First-principles data

* calcium fluoride [Fm-3m], ε_[110] = -0.75%, uniaxial: HSE06+BSE binding energy of the lowest zero-momentum exciton 1.313 eV, first bright exciton energy E_X 8.384 eV, BSE refractive index at 589 nm 1.574; vs measured: unstrained CaF2 (Fm-3m): exciton binding energy 1 eV (single crystal, from exciton peak to conduction band bottom, spectra accuracy about 0.6 eV, X-ray emission/quantum yield spectra), refractive index 1.44 (single crystal, at 430 nm)
* sodium cadmium phosphate [I-4]: HSE06+BSE binding energy of the lowest zero-momentum exciton 1.208 eV, first bright exciton energy E_X 4.499 eV, BSE refractive index at 589 nm 1.669
* Mg2BiPO6 [Cmcm]: HSE06+BSE binding energy of the lowest zero-momentum exciton 1.062 eV, first bright exciton energy E_X 4.050 eV, BSE refractive index at 589 nm 1.994
* zinc metavanadate [C2]: HSE06+BSE binding energy of the lowest zero-momentum exciton 1.220 eV, first bright exciton energy E_X 3.012 eV, threshold energy for strong absorption (10 per micrometer) 3.399 eV, power reflection coefficient at 589 nm 14.68 %, refractive index at 589 nm 2.242
* h-BN [P63/mmc], +3% shear strain between [11-20] and [1-100]: HSE06+BSE binding energy of the lowest zero-momentum exciton 0.805 eV, first bright exciton energy E_X 5.184 eV, BSE refractive index at 589 nm 2.189; vs measured: unstrained BN (hBN, P63/mmc): exciton binding energy 149 meV, or 0.149 eV (single crystal, optical absorption and cathodoluminescence); unstrained BN (hexagonal (graphite-like), P63/mmc): refractive index 1.8 (300 K, infrared)
* LiNa2CuO2 [I4/mmm]: HSE06+BSE binding energy of the lowest zero-momentum exciton 1.425 eV, first bright exciton energy E_X 2.922 eV
* Rb2LiScF6 [Fm-3m]: HSE06+BSE binding energy of the lowest zero-momentum exciton 3.144 eV, first bright exciton energy E_X 6.622 eV, BSE refractive index at 589 nm 1.565
* sulfur dioxide [Aea2], 1 GPa: G0W0+BSE binding energy of the lowest zero-momentum exciton 3.616 eV, first bright exciton energy E_X 3.586 eV, BSE refractive index at 589 nm 1.587; vs measured: SO2 (Aea2): refractive index 1.48 (film, at 670 nm, 85 K, two-angle laser interferometry)
* Ca2ScNbO6 [Fm-3m]: HSE06+BSE binding energy of the lowest zero-momentum exciton 0.485 eV, BSE refractive index at 589 nm 2.274
* KNbO3 [Amm2], -2.4% biaxial strain in the (001) plane: HSE06+BSE binding energy of the lowest zero-momentum exciton 0.420 eV, BSE refractive index at 589 nm 2.319; vs measured: unstrained KNbO3 (Amm2): refractive index 2.3
* beta-quartz silica, ε_[0001] = -2.4%, uniaxial: G0W0+BSE binding energy of the lowest zero-momentum exciton 1.179 eV, BSE refractive index at 589 nm 1.525; vs measured: unstrained SiO2 (high (β) quartz, P6222): refractive index 1.54 (at 589 nm, mean over directions, high-temperature form); unstrained SiO2 (α-quartz, P3121): exciton binding energy 0.6 eV (single crystal, approximate, absorption edge minus first exciton peak)
* ordered Sn0.5Si0.5O2 [P312]: HSE06+BSE binding energy of the lowest zero-momentum exciton 0.988 eV, first bright exciton energy E_X 2.845 eV, BSE refractive index at 589 nm 1.689
* cadmium disulfate [P-1]: HSE06+BSE binding energy of the lowest zero-momentum exciton 1.526 eV, BSE refractive index at 589 nm 1.615
* TlCu2InCl6 [R-3], at 4 GPa: G0W0+BSE binding energy of the lowest zero-momentum exciton 0.688 eV, first bright exciton energy E_X 3.348 eV, BSE refractive index at 589 nm 2.040
* Sc2YAlN4 [P3m1], in the Sc2InAlN4 lattice: HSE06+BSE binding energy of the lowest zero-momentum exciton 0.350 eV, first bright exciton energy E_X 3.622 eV, BSE refractive index at 589 nm 2.605
* bromosilane [Cmc2_1], 4 GPa: evGW+BSE binding energy of the lowest zero-momentum exciton 0.679 eV, first bright exciton energy E_X 7.004 eV, BSE refractive index at 589 nm 1.887
* Mg2YNbO6 [R3], in the Mg2ScNbO6 lattice: HSE06+BSE binding energy of the lowest zero-momentum exciton 1.109 eV, first bright exciton energy E_X 4.370 eV, BSE refractive index at 589 nm 2.131
* MgB2GeO6 [R-3], +1.5% shear deformation between [1-100] and [0001]: G0W0+BSE binding energy of the lowest zero-momentum exciton 0.872 eV, first bright exciton energy E_X 6.941 eV, BSE refractive index at 589 nm 1.796
* KNaHOCl [Pm]: HSE06+BSE binding energy of the lowest zero-momentum exciton 1.265 eV, first bright exciton energy E_X 4.296 eV, BSE refractive index at 589 nm 1.699
* vacancy-ordered double perovskite Rb2ZrCl6 [Fm-3m]: HSE06+BSE binding energy of the lowest zero-momentum exciton 2.133 eV, first bright exciton energy E_X 3.334 eV, BSE refractive index at 589 nm 1.853
* Fr2AuScBr2Cl4 [I4/mmm]: HSE06+BSE binding energy of the lowest zero-momentum exciton 1.234 eV, BSE refractive index at 589 nm 2.017
* ZrSnSi2O8 [I-4], under biaxial strain of +3% in the (001) plane: HSE06+BSE binding energy of the lowest zero-momentum exciton 0.632 eV, first bright exciton energy E_X 3.786 eV, threshold energy for strong absorption (10 per micrometer) 3.716 eV, power reflection coefficient at 589 nm 12.69 %, refractive index at 589 nm 2.107
* Ca4TeSeF4 [Cmmm], under biaxial strain of +3% in the (001) plane: HSE06+BSE binding energy of the lowest zero-momentum exciton 0.629 eV
* Na3H2F [I4/mmm]: G0W0+BSE binding energy of the lowest zero-momentum exciton 1.272 eV, first bright exciton energy E_X 6.852 eV, BSE refractive index at 589 nm 1.625
* α-cristobalite GeO2 [P41212]: HSE06+BSE binding energy of the lowest zero-momentum exciton 1.076 eV, BSE refractive index at 589 nm 1.697; vs measured: GeO2 (quartz, P3121): refractive index 1.735
* CsRbSbF5 [Amm2], +1.6% biaxial strain in the (100) plane: HSE06+BSE binding energy of the lowest zero-momentum exciton 1.587 eV, first bright exciton energy E_X 4.564 eV, BSE refractive index at 589 nm 1.655
* thallium hexafluoroantimonate [R-3m], starting from the C2/m structure: HSE06+BSE binding energy of the lowest zero-momentum exciton 2.789 eV, first bright exciton energy E_X 4.044 eV, BSE refractive index at 589 nm 1.713
* α-silver aluminate: HSE06+BSE binding energy of the lowest zero-momentum exciton 0.401 eV, first bright exciton energy E_X 3.913 eV, BSE refractive index at 589 nm 2.470
* CsNa2CuO2 [I4/mmm]: HSE06+BSE binding energy of the lowest zero-momentum exciton 1.228 eV, first bright exciton energy E_X 3.109 eV
* MnRe2O8 [P-3m1], +1% biaxial strain in the (0001) plane: HSE06+BSE (remark: not the ground state) binding energy of the lowest zero-momentum exciton 1.288 eV, first bright exciton energy E_X 2.841 eV, BSE refractive index at 589 nm 2.054
* Li2MgSiS4 [I-4]: HSE06+BSE binding energy of the lowest zero-momentum exciton 0.445 eV, BSE refractive index at 589 nm 2.256
* SiC2N4 [Pn-3m], +3.6% (111) biaxial strain, out-of-plane dimension fixed: G0W0+BSE binding energy of the lowest zero-momentum exciton 2.069 eV